Calculated properties

M06-SX predicts that rhombohedral CaZrN2 [R-3m] (at 12 GPa) has a V/N of 13 Å^3/atom.
HISS+SOC predicts that orthorhombic AlBNP [Pmm2] has a V/N of 11 Å^3/atom.
PBEsol predicts that rhombohedral B2PSb [R3m] has a V/N of 15 Å^3/atom.
r2SCAN predicts that body-centered cubic platinum has a V/N of 15 Å^3/atom. Experiment gives Pt (Fm-3m) a volume of 15.08 Å³/atom (diffraction).
r2SCAN gives hexagonal NiMoN2 [P6_3/mmc] a V/N of 9 Å^3/atom.
r²SCAN+rVV10 predicts that orthorhombic Y3AgS [Pnma] has a V/N of 25 Å^3/atom.
PBEsol gives tetragonal Ta3W4Cr [P4/mmm] a V/N of 16 Å^3/atom.
r2SCAN gives tetragonal La3Rh2B2N3 [I4/mmm] a V/N of 15 Å^3/atom.
r2SCAN predicts that orthorhombic Y4NiPt3 [Pmm2] has a V/N of 22 Å^3/atom.
r2SCAN gives cubic Rh2CoGa [Fm-3m] a V/N of 13 Å^3/atom.
r²SCAN+rVV10 gives rhombohedral AuSn2Te [R3m] a V/N of 26 Å^3/atom.
PBEsol predicts that chalcopyrite AgAlSe2 [I-42d] has a V/N of 24 Å^3/atom. As measured, it has a volume of 23.83 Å³/atom (diffraction).
r2SCAN predicts that MnAu8 [I4/mmm] has a V/N of 17 Å^3/atom.
r2SCAN predicts that monoclinic ZrNb5C5 [C2/m] has a V/N of 12 Å^3/atom.
LDA predicts that YScAl2N4 [C2/m] has a V/N of 10 Å^3/atom.
Stillinger-Weber (force field) gives trigonal CdZn5S3Se3 [P3m1] a V/N of 22 Å^3/atom.
MACE-MPA-0 (machine-learned potential) gives trigonal ordered Sn2PbS0.5Te2.5 [P3m1] (-1.5% [11-20] uniaxial strain) a V/N of 32 Å^3/atom.
r²SCAN+rVV10 gives Rb2Er2TeS6 [C2/m] a V/N of 28 Å^3/atom.
rev-vdW-DF2 gives δ-AuSn [P63/mmc] (+1% uniaxial strain along [0001]) a V/N of 24 Å^3/atom. Experimentally, unstrained AuSn (P63/mmc) has a volume of 22.35 Å³/atom (diffraction).
vdW-DF2 gives rhombohedral ordered Na0.5Li0.5PbCl3 [R3] a V/N of 28 Å^3/atom.
HSE06 gives orthorhombic Ti2MoSn [Cmcm] a V/N of 17 Å^3/atom.
r2SCAN gives tetragonal CaZrSb [P4/nmm] a V/N of 27 Å^3/atom.
r2SCAN predicts that orthorhombic Ag5Zn3 [Cmmm] has a V/N of 16 Å^3/atom.
HSE06 predicts that trigonal BaAs2O6 [P-31m] has a V/N of 13 Å^3/atom.